Th2O2SeS (P4/nmm, No. 129), temperature: 300 by r2SCAN meta-GGA → phonon thermal conductivity κ_ph in the direction where it is highest, from the Boltzmann equation with r2SCAN at 300 K 8.36 W/m-K, minimum over directions of the r2SCAN lattice thermal conductivity (LTC) at 300 K 3.43 W/m-K, r2SCAN anisotropy ratio (max/min) of the lattice thermal conductivity κ_L at 300 K 2.4, Tr(κ_L)/3 of the isotopically pure material at 300 K (BTE, r2SCAN functional) 6.79 W/m-K, r2SCAN average phonon linewidth-to-frequency ratio at 300 K 1.4 %, Wigner coherence term as a fraction of the total lattice thermal conductivity at 300 K (r2SCAN, Boltzmann transport) 2 %
CuCdGaS3 (Cm, No. 8) by r2SCAN meta-GGA → phonon thermal conductivity κ_ph in the direction where it is highest, from the Boltzmann equation with r2SCAN at 300 K 7.28 W/m-K, r2SCAN BTE mean free path Λ_50 at 50% thermal conductivity accumulation at 300 K 124.3 nm, Tr(κ_L)/3 of the isotopically pure material at 300 K (BTE, r2SCAN functional) 6.37 W/m-K, four-phonon scattering fraction for heat-carrying modes at 300 K from the Boltzmann transport equation with r2SCAN 18 %
KAuF6 (R-3, No. 148), temperature: 300 by r2SCAN meta-GGA → phonon thermal conductivity κ_ph in the direction where it is highest, from the Boltzmann equation with r2SCAN at 300 K 0.67 W/m-K, Tr(κ_L)/3 of the isotopically pure material at 300 K (BTE, r2SCAN functional) 0.62 W/m-K, four-phonon scattering fraction for heat-carrying modes at 300 K from the Boltzmann transport equation with r2SCAN 29 %, r2SCAN BTE mean free path Λ_50 at 50% thermal conductivity accumulation at 300 K 3.5 nm
CdPdF4 (I4/mcm, No. 140), temperature: 300 by r2SCAN meta-GGA → phonon thermal conductivity κ_ph in the direction where it is highest, from the Boltzmann equation with r2SCAN at 300 K 5.55 W/m-K, minimum over directions of the lattice thermal conductivity κ_l at 300 K from r2SCAN Boltzmann transport 4.12 W/m-K, lattice thermal conductivity anisotropy ratio κ_max/κ_min at 300 K (BTE, r2SCAN) 1.35, Tr(κ_L)/3 of the isotopically pure material at 300 K (BTE, r2SCAN functional) 4.62 W/m-K, r2SCAN average phonon linewidth-to-frequency ratio at 300 K 3.5 %, Wigner coherence term as a fraction of the total lattice thermal conductivity at 300 K (r2SCAN, Boltzmann transport) 9 %
pyrite-type PtP2 (Pa-3, No. 205), temperature: 300, grain: 20 by r2SCAN meta-GGA → phonon thermal conductivity κ_ph in the direction where it is highest, from the Boltzmann equation with r2SCAN at 300 K 65.01 W/m-K, Tr(κ_L)/3 of the isotopically pure material at 300 K (BTE, r2SCAN functional) 68.06 W/m-K, four-phonon scattering fraction for heat-carrying modes at 300 K from the Boltzmann transport equation with r2SCAN 4 %, r2SCAN BTE mean free path Λ_50 at 50% thermal conductivity accumulation at 300 K 252.2 nm
Pt2Sc2O7 (Fd-3m, No. 227), temperature: 300, grain: 20 by r2SCAN meta-GGA → phonon thermal conductivity κ_ph in the direction where it is highest, from the Boltzmann equation with r2SCAN at 300 K 15.02 W/m-K, Tr(κ_L)/3 of the isotopically pure material at 300 K (BTE, r2SCAN functional) 15.05 W/m-K, four-phonon scattering fraction for heat-carrying modes at 300 K from the Boltzmann transport equation with r2SCAN 5 %, r2SCAN BTE mean free path Λ_50 at 50% thermal conductivity accumulation at 300 K 160.6 nm
K3InP2 (Ibam, No. 72), temperature: 300 by r²SCAN+rVV10 → phonon thermal conductivity κ_ph in the direction where it is highest, from the Boltzmann equation with r2SCAN at 300 K 1.28 W/m-K, minimum over directions of the lattice thermal conductivity κ_l at 300 K from r2SCAN Boltzmann transport 1.04 W/m-K, lattice thermal conductivity anisotropy ratio κ_max/κ_min at 300 K (BTE, r2SCAN) 1.23, Tr(κ_L)/3 of the isotopically pure material at 300 K (BTE, r2SCAN functional) 1.14 W/m-K, average frequency-normalised phonon broadening at 300 K from r2SCAN including dispersion interactions 3.8 %, proportion of κ_lat due to interband phonon tunnelling at 300 K (r2SCAN with vdW interactions) 14 %
wurtzite BAs, temperature: 300 by r2SCAN meta-GGA → phonon thermal conductivity κ_ph in the direction where it is highest, from the Boltzmann equation with r2SCAN at 300 K 1167.5 W/m-K, Tr(κ_L)/3 of the isotopically pure material at 300 K (BTE, r2SCAN functional) 1238.0 W/m-K, four-phonon scattering fraction for heat-carrying modes at 300 K from the Boltzmann transport equation with r2SCAN 25 %, r2SCAN BTE mean free path Λ_50 at 50% thermal conductivity accumulation at 300 K 1047.7 nm, lattice thermal conductivity along the a axis at 300 K from the Boltzmann transport equation with r2SCAN 1167.5 W/m-K, lattice thermal cond. κ_latt ∥ b (T = 300 K, r2SCAN, Boltzmann eq.) 1167.5 W/m-K; vs experiment: BAs (F-43m): thermal conductivity 1200 W/(m K) (300 K)
zircon-type LuPO4, temperature: 300 by r2SCAN meta-GGA → phonon thermal conductivity κ_ph in the direction where it is highest, from the Boltzmann equation with r2SCAN at 300 K 18.45 W/m-K, Tr(κ_L)/3 of the isotopically pure material at 300 K (BTE, r2SCAN functional) 15.62 W/m-K, four-phonon scattering fraction for heat-carrying modes at 300 K from the Boltzmann transport equation with r2SCAN 5 %, r2SCAN BTE mean free path Λ_50 at 50% thermal conductivity accumulation at 300 K 83.9 nm
YNb3S6 (Cm), temperature: 300 by r2SCAN meta-GGA → phonon thermal conductivity κ_ph in the direction where it is highest, from the Boltzmann equation with r2SCAN at 300 K 15.68 W/m-K, minimum over directions of the r2SCAN lattice thermal conductivity (LTC) at 300 K 5.77 W/m-K, r2SCAN anisotropy ratio (max/min) of the lattice thermal conductivity κ_L at 300 K 2.7, Tr(κ_L)/3 of the isotopically pure material at 300 K (BTE, r2SCAN functional) 11.83 W/m-K, r2SCAN average phonon linewidth-to-frequency ratio at 300 K 0.4 %, four-phonon scattering fraction for heat-carrying modes at 300 K from the Boltzmann transport equation with r2SCAN 3 %
KY2CuO4 (P-3m1, No. 164), temperature: 300 by r2SCAN meta-GGA → phonon thermal conductivity κ_ph in the direction where it is highest, from the Boltzmann equation with r2SCAN at 300 K 9.13 W/m-K, Tr(κ_L)/3 of the isotopically pure material at 300 K (BTE, r2SCAN functional) 7.78 W/m-K, four-phonon scattering fraction for heat-carrying modes at 300 K from the Boltzmann transport equation with r2SCAN 8 %, r2SCAN BTE mean free path Λ_50 at 50% thermal conductivity accumulation at 300 K 33.2 nm
CeThN2Te (P4/nmm, No. 129), temperature: 300 by r2SCAN meta-GGA → phonon thermal conductivity κ_ph in the direction where it is highest, from the Boltzmann equation with r2SCAN at 300 K 11.67 W/m-K, minimum over directions of the r2SCAN lattice thermal conductivity (LTC) at 300 K 1.90 W/m-K, r2SCAN anisotropy ratio (max/min) of the lattice thermal conductivity κ_L at 300 K 6.2, Tr(κ_L)/3 of the isotopically pure material at 300 K (BTE, r2SCAN functional) 8.55 W/m-K, r2SCAN average phonon linewidth-to-frequency ratio at 300 K 1.2 %, Wigner coherence term as a fraction of the total lattice thermal conductivity at 300 K (r2SCAN, Boltzmann transport) 2 %
Tl2HgS2 (P21/c, No. 14), temperature: 300 by r2SCAN meta-GGA → phonon thermal conductivity κ_ph in the direction where it is highest, from the Boltzmann equation with r2SCAN at 300 K 0.57 W/m-K, Tr(κ_L)/3 of the isotopically pure material at 300 K (BTE, r2SCAN functional) 0.44 W/m-K, four-phonon scattering fraction for heat-carrying modes at 300 K from the Boltzmann transport equation with r2SCAN 22 %, r2SCAN BTE mean free path Λ_50 at 50% thermal conductivity accumulation at 300 K 2.8 nm